When Sc2CoInC [#123] is calculated with r2SCAN meta-GGA, the TN is 426 K, the T_MFA is 701 K and the spin-wave bandwidth is 367 meV. When Ba2MnScS5 [Cmc21] is calculated with r²SCAN+rVV10, the TN is 114 K, the T_MFA is 330 K, the Weiss constant θ is -190 K, the spin-wave bandwidth is 45 meV and the maximum magnon propagation speed is 23 km s⁻¹. When orthorhombic perovskite NaOsO3 is calculated with r2SCAN meta-GGA, the TN is 686 K, the T_MFA is 876 K, the Weiss constant θ is -626 K, the spin-wave bandwidth is 228 meV and the maximum magnon propagation speed is 79 km s⁻¹. In experiments on NaOsO3 (Pnma), the Néel temperature is 410 K. We ran r²SCAN+U on lead manganese tungstate [#225] and found that its TN is 13 K, its T_MFA is 21 K, its Weiss constant θ is -63 K and its spin-wave bandwidth is 4.3 meV.